Simulation summary

Within DFT (PBEsol), Nb4Al2CN (P-3m1) (remark: without LO-TO splitting) is found to have a top zone-centre optical mode of 660 1/cm. Within DFT (PBEsol), ordered Zr0.5Ti0.5O2 (Cmmm) (applied [100]–[010] shear of +4.5%) (remark: without LO-TO splitting) is found to have a top zone-centre optical mode of 782 1/cm. Experiment gives unstrained Zr0.5Ti0.5O2 (zirconium titanate, Zr/Ti disordered, Pbcn) a highest zone-centre phonon of 790 cm⁻¹ (powder, Raman spectroscopy). wurtzite aluminum nitride was studied in MACE-MPA-0 (machine-learned potential) (remark: without LO-TO splitting), where its top zone-centre optical mode equals 722 1/cm. When AlN (F-43m) is measured, the highest zone-centre phonon is 646 cm⁻¹ (film, infrared spectroscopic ellipsometry). Within PET-OMat-S (machine-learned potential), TiWRuNi (F-43m) (remark: without LO-TO splitting) is found to have a top zone-centre optical mode of 213 1/cm. BeZnS2 (P6_3mc) was studied in DFT (PBEsol) (remark: without LO-TO splitting), where its top zone-centre optical mode equals 619 1/cm. B2 rhodium aluminide (Pm-3m) (pressurized to 3 GPa) was studied in DFT-LDA (remark: without LO-TO splitting), where its top zone-centre optical mode equals 305 1/cm. Within DFT (PBEsol), Ru4GeSi3 (R3) (remark: without LO-TO splitting) is found to have a top zone-centre optical mode of 437 1/cm. purple plague (AuAl2) (Fm-3m) (biaxially strained by +1.6% in the (110) plane) was studied in PET-OMat-S (machine-learned potential) (remark: without LO-TO splitting), where its top zone-centre optical mode equals 240 1/cm. ordered MoSb0.5P0.5 (P-6m2) was studied in PET-MAD-S 1.6 (machine-learned potential) (remark: without LO-TO splitting), where its top zone-centre optical mode equals 381 1/cm. Within DFT (PBE), AlB2-type zirconium diboride (remark: without LO-TO splitting) is found to have a top zone-centre optical mode of 768 1/cm. CsAu3Te2 (P-3m1) was studied in PET-OMat-S (machine-learned potential) (remark: without LO-TO splitting), where its top zone-centre optical mode equals 192 1/cm. BGaP2 (P-4m2) was studied in DFT (PBEsol) (remark: without LO-TO splitting), where its top zone-centre optical mode equals 676 1/cm. ZB gallium(III) arsenide (applied [110]–[001] shear of +0.75%) was studied in DFT (PBEsol) (remark: without LO-TO splitting), where its top zone-centre optical mode equals 269 1/cm. Measurements on unstrained GaAs (F-43m) find a highest zone-centre phonon of 267.5 cm⁻¹ (zone-centre TO phonon). AlB2-type NbB2 (P6/mmm) (-1% biaxial strain in the (11-20) plane) was studied in CHGNet 0.3.0 (machine-learned potential) (remark: without LO-TO splitting), where its top zone-centre optical mode equals 514 1/cm. B2 IrAl (Pm-3m) was studied in DFT (PBE) (remark: without LO-TO splitting), where its top zone-centre optical mode equals 279 1/cm. Within r2SCAN meta-GGA, BaRe2O8 (barium perrhenate) (P-3m1) (remark: without LO-TO splitting) is found to have a top zone-centre optical mode of 1020 1/cm.